First-principles data

In experiments on SnSe (Pnma), the formation enthalpy is -88.7 kJ/mol (298.15 K). At the HSE level, orthorhombic tin selenide (SnSe) (Ama2) shows a formation energy from the elements of -0.42 eV per atom.
According to r²SCAN, orthorhombic sodium calcium bismuth nitride (NaCaBiN2) (Pmmm) has a formation energy from the elements of -0.46 eV per atom.
At the SevenNet-0 (machine-learned potential) level, rhombohedral calcium zirconium nickel antimonide (CaZrNi2Sb2) (R3m) shows a formation energy from the elements of -0.74 eV per atom.
At the r2SCAN+rVV10 level, monoclinic sodium indium gallium bromide (Na2In3GaBr6) (C2/m) shows a formation energy from the elements of -1.00 eV per atom.
At the HSE level, trigonal magnesium lanthanum nickel phosphide (MgLaNi2P2) (P-3m1) shows a formation energy from the elements of -1.00 eV per atom.
In experiments on Na2ZnO2 (phase not stated), the formation enthalpy is -188 kcal/mol (298 K). According to DFT-LDA, tetragonal sodium zinc oxide (Na2ZnO2) (I4/mmm) has a formation energy from the elements of -1.53 eV per atom.
According to r²SCAN, cubic Cr-Ru-Pd compound Cr4RuPd (F-43m) has a formation energy from the elements of 0.26 eV per atom.
According to r²SCAN, tetragonal barium gold sulfide (BaAu2S2) (I4_1/amd) has a formation energy from the elements of -1.10 eV per atom.
According to r2SCAN+rVV10, monoclinic C13H14Cl2CoN2 (P2_1/m) has a formation energy from the elements of -0.16 eV per atom.
According to r2SCAN+rVV10, monoclinic Ta-Ir compound TaIr5 (C2/m) has a formation energy from the elements of -0.38 eV per atom.
According to r²SCAN, CrAu3 (Pm-3m) has a formation energy from the elements of -0.06 eV per atom.
At the BLYP level, PdAg (P-6m2) (remark: doubtful: it includes the strain energy of another functional's geometry) shows a formation energy from the elements of 0.00 eV per atom.
According to GGA-PBEsol, hexagonal titanium aluminum lead carbide (Ti4AlPbC2) (P-6m2) has a formation energy from the elements of -0.71 eV per atom.
At the r²SCAN level, CaIr4Sn6 (I-42m) shows a formation energy from the elements of -0.45 eV per atom.
Experiment gives Nb3Al (Pm-3n) a formation enthalpy of -77 kJ/mol (powder, 298 K, Knudsen effusion vapour pressure). According to BLYP, A15 Nb3Al (Pm-3n) has a formation energy from the elements of -0.17 eV per atom.
According to optB86b-vdW, Hg6SeTe5 (P-4m2) (remark: doubtful: it includes the strain energy of another functional's geometry) has a formation energy from the elements of -0.07 eV per atom.
According to TM, ThCr2Si2-type BaRh2As2 has a formation energy from the elements of -0.85 eV per atom.
According to r2SCAN+rVV10, C8H18Cl2Cu2S2 (P21/c) has a formation energy from the elements of -0.24 eV per atom.
Experimentally, Ca3Ti2O7 (Cmc21) has a formation enthalpy of -3950.5 kJ/mol (298 K). At the r2SCANh level, layered perovskite Ca3Ti2O7 shows a formation energy from the elements of -3.42 eV per atom.
At the r²SCAN level, Zr2NiPtCu2In2 (P-4m2) shows a formation energy from the elements of -0.52 eV per atom.
At the MACE-MPA-0 (machine-learned potential) level, monoclinic titanium ruthenium carbide (Ti2Ru2C3) (C2/m) shows a formation energy from the elements of -0.37 eV per atom.
At the r²SCAN level, tetragonal ordered ZnS0.25Te0.75 (I-42m) shows a formation energy from the elements of -0.64 eV per atom.
At the r²SCAN level, La7Pt2In2 (Imm2) shows a formation energy from the elements of -0.69 eV per atom.
According to r²SCAN, tetragonal Mg-Pd-Cu compound MgPdCu2 (P4/mmm) has a formation energy from the elements of -0.29 eV per atom.
According to GGA-PBEsol, Sc2HfCu2 (P-3m1) has a formation energy from the elements of -0.01 eV per atom.
According to r2SCAN+rVV10, monoclinic Na2 P2 Rb2 Se6 (C2/m) has a formation energy from the elements of -0.90 eV per atom.
According to r²SCAN, tetragonal sodium gallium germanide (Na2Ga7Ge) (P-4m2) has a formation energy from the elements of -0.15 eV per atom.
According to DFT-LDA, trigonal Mo2 S3 Se3 Sn1 (P3m1) (remark: doubtful: it includes the strain energy of another functional's geometry) has a formation energy from the elements of -0.57 eV per atom.
At the r²SCAN level, monoclinic rhodium boride (Rh5B2) (C2/c) shows a formation energy from the elements of -0.23 eV per atom.
At the HSE06+D3 level, CePt2 (Fd-3m) shows a formation energy from the elements of -1.26 eV per atom.
At the r²SCAN level, orthorhombic Y-Au-Zn compound Y3Au4Zn2 (Amm2) shows a formation energy from the elements of -0.80 eV per atom.
At the r²SCAN level, cubic rubidium mercury palladium fluoride (Rb2HgPdF6) (Fm-3m) shows a formation energy from the elements of -2.14 eV per atom.